Calculated properties

MAX-phase niobium gallium carbide by rev-vdW-DF2 -> DOS near E_F (about ±0.2 eV) 0.429 states/eV per atom
bismuth ferrite (space group C2/c, no. 15) by DFT-r2SCAN -> density 6.59 g cm⁻³, energy above the convex hull of competing phases 24 meV/atom, atomisation energy per atom 4.56 eV/atom; vs experimental value: BiFeO3 (R3c): density 8.4 g/cm³
BrS4ThY (space group Pmm2, no. 25) by DFT-r2SCAN -> maximum eigenvalue of the hole effective-mass tensor 21.51 m_0, energy separation to the next band at the valence band maximum 0.83 eV, closest approach in energy of the next band to the lowest conduction band in the vicinity of the CBM 0.26 eV, minimum VB1–VB2 splitting over states near the VBM 0.61 eV, r2SCAN electron effective mass along the lightest in-plane direction 0.25 m_0, in-plane electron effective mass anisotropy m*_max/m*_min (r2SCAN) 64.9
HfN2OSi (space group P2_1, no. 4) by DFT-PBE -> computed largest energy gap near the Fermi level 3.614 eV, computed gap between the highest occupied and lowest unoccupied levels 3.614 eV
4H-SiC, doped with 10^20.1 cm⁻³ Al, grown at 1425 °C with anion share 1 by VASP (PBEsol) (remark: in holes, at the solubility limit) -> doping limit in cm⁻³ (log10) 19.24
Li2Gd2InSn (space group P-4m2) by DFT-r2SCAN -> E_form -0.34 eV/atom
BeCl2 (space group P-3m1), sheet, 3 layers by PET-OMat-S+D3(BJ) (machine-learned potential) -> cleaving energy 0.23 J m⁻²
Ca3PbSe4 (space group P4/mmm, no. 123) by vdW-DF-cx -> magnetic moment 0.00 μB/atom
CNTiV (space group P3m1, no. 156) by WC -> E_form -0.93 eV/atom
zirconium nitride iodide (space group Pmmn, no. 59) by DFT-PBE -> density 4.68 g cm⁻³, energy above the convex hull of competing phases -135 meV/atom, atomisation energy per atom 5.69 eV/atom; vs experimental value: density 5.31 g/cm³ (FeOCl type, X-ray density, X-ray powder diffraction)
B3CaPt6 (space group P-6m2, no. 187) by DFT-r2SCAN -> density 13.24 g cm⁻³, energy above the convex hull of competing phases -22 meV/atom, atomisation energy per atom 6.02 eV/atom, DOS at the Fermi level 0.28 per eV per atom
α-germanium monosulfide, two-dimensional structure, 1 layer by DFT (LDA) (remark: doubtful: it relaxed to a cell whose proportions differ from the given one's by over 8%) -> cleaving energy 0.52 J m⁻²
full-Heusler Ni2ScSn by DFT-r2SCAN -> DOS near E_F (about ±0.2 eV) 0.600 states/eV per atom, average v_F 3.911 10⁵ m/s
Cu2NiZn (space group P4/mmm, no. 123) by LDA (VWN) -> DOS near E_F (about ±0.2 eV) 0.274 states/eV per atom, average v_F 6.672 10⁵ m/s
MgTi8H7 (space group P-3m1) by DFT-PBE -> magnetic moment 0.00 μB/atom
AlMn4Mo3 (space group R-3m, no. 166) by DFT-r2SCAN -> volume 14.4 A^3/atom
(110)-oriented Ge4NbTi surface (space group F222, no. 22), 4.3 Å film by DFT-PBE (remark: doubtful: it includes the strain energy of another functional's geometry) -> surface energy γ 1.23 J m⁻²
Al5Ga4Yb3 (space group P4/mmm, no. 123) by DFT-r2SCAN -> density 7.02 g cm⁻³, atomisation energy per atom 3.38 eV/atom, DOS at the Fermi level 0.397 per eV per atom
TiNiSi (space group F-43m) by SCAN -> volume 14.1 A^3/atom; vs experimental value: TiNiSi (Pnma): volume 13.19 Å³/atom (diffraction)
AgCl6Cs2Mn (space group P4_2/mnm, no. 136) by DFT-PBE -> magnetic moment 0.40 μB/atom
Br2KLi (space group Cmcm, no. 63) by r²SCAN+rVV10 -> density 2.99 g cm⁻³, energy above the convex hull of competing phases 9 meV/atom, atomisation energy per atom 3.23 eV/atom
Ga3InS4 (space group P3m1, no. 156) by PBE+D3(BJ) -> harmonic mean of the directional hole effective masses 0.362 m_0
CuSe (space group P-3m1) by DFT-r2SCAN -> magnetic moment 0.00 μB/atom
Bi2Se2Te, two-dimensional structure, two layers, parallel, Se over Te by DFT (LDA) -> binding energy per unit area between the two layers 0.331 J m⁻²
AgF4 (space group R-3, no. 148) by DFT-PBE -> volume 16.4 A^3/atom
InPo2Tl (space group I4/mcm, no. 140) by r²SCAN+rVV10 -> E_form -0.33 eV/atom
BiGa2P (space group I-42d, no. 122) by DFT-PBEsol -> elastic stiffness c44 44.24 GPa, polycrystalline Poisson's ratio ν (Hill average) 0.257, polycrystalline longitudinal elastic wave velocity v_l 4.085 km/s, transverse sound velocity v_t of the polycrystalline aggregate 2.337 km/s, elastic-constant Debye temperature T_D 264.2 K
RbCu2VS4 (space group Ama2) by DFT-PBE -> magnetic moment 0.00 μB/atom
AgBaPb (space group P-6m2, no. 187) by DFT-r2SCAN -> density 7.70 g cm⁻³, energy above the convex hull of competing phases 35 meV/atom, atomisation energy per atom 3.07 eV/atom, DOS at the Fermi level 0.50 per eV per atom
ytterbium orthoaluminate perovskite by DFT-r2SCAN -> highest magnetic moment on any atom 0.93 Bohr magnetons, net magnetization 0.23 T, energetic preference for ferromagnetism over the lowest-lying alternative ordering 1 meV per magnetic atom; vs experimental value: saturation moment per atom 0.76 μB (2 K, angle-dependent magnetisation at 5 T)
GaN2Si2 (space group P-3m1, no. 164) by r²SCAN+rVV10 -> density 3.70 g cm⁻³, energy above the convex hull of competing phases 315 meV/atom, atomisation energy per atom 5.08 eV/atom, DOS at the Fermi level 0.13 per eV per atom
aluminum phosphide (space group P4_2/mnm, no. 136) by PBEsol, fully quasi-harmonic -> mean linear thermal expansion coefficient at room temperature (full QHA, PBEsol) 2.5 10⁻⁶/K; vs experimental value: AlP (zinc blende, F-43m): linear thermal expansion coefficient 4.5 10⁻⁶/K